Q: What does PBEsol give for In2GaAlP4 (Pm) (-1% uniaxial strain along [010])?
A: The average volume per atom is 23 Å³/atom.

Q: What does r²SCAN give for monoclinic V3MoRu (C2/m, no. 12)?
A: The average volume per atom is 14 Å³/atom.

Task: estimate the PET-OMat-S (machine-learned potential) result for hexagonal Li3P (P63/mmc).
Answer: average volume per atom 15 Å³/atom
Measurements on it find a volume of 14.63 Å³/atom (167 K, diffraction).

Q: What does r2SCAN+rVV10 give for rhombohedral Cs3Y3HfS8 (R-3m, no. 166)?
A: The average volume per atom is 29 Å³/atom.

Q: What does r2SCAN+U give for monoclinic Pu2BrCl3 (C2/m, no. 12)?
A: The average volume per atom is 34 Å³/atom.

Task: estimate the LDA result for rhombohedral Al7As4Sb3 (R3, no. 146).
Answer: average volume per atom 25 Å³/atom

Task: estimate the r2SCAN+rVV10 result for tetragonal PbZn6Ga8Se20 (I-4, no. 82).
Answer: average volume per atom 24 Å³/atom

Q: What does HSE06 give for triclinic MgBeSn2P2As2 (P1, no. 1)?
A: The average volume per atom is 23 Å³/atom.

Q: What does r²SCAN give for MoGa2 (Cmcm)?
A: The average volume per atom is 15 Å³/atom.

Q: What does rev-vdW-DF2 give for Hf2ZrNbS8 (P3m1) (+0.8% uniaxial strain along [1-100])?
A: The average volume per atom is 21 Å³/atom.

Q: What does r²SCAN give for triclinic La2Rh3C2 (P1, no. 1) (NSP calculation)?
A: The average volume per atom is 17 Å³/atom.

Q: What does r²SCAN give for hexagonal NaRaP (P-62m, no. 189)?
A: The average volume per atom is 30 Å³/atom.

Q: What does r2SCAN+rVV10 give for triclinic ScTeI7 (P-1, no. 2)?
A: The average volume per atom is 40 Å³/atom.

Q: What does r²SCAN give for Li2PaNpS4 (P2/m)?
A: The average volume per atom is 21 Å³/atom.

Q: What does PBEsol give for WTiSi3C5 (P3m1) (-1.6% uniaxial strain along [11-20])?
A: The average volume per atom is 11 Å³/atom.

Task: estimate the OFR2 result for monoclinic Na2YAsO4 (P2/m, no. 10).
Answer: average volume per atom 13 Å³/atom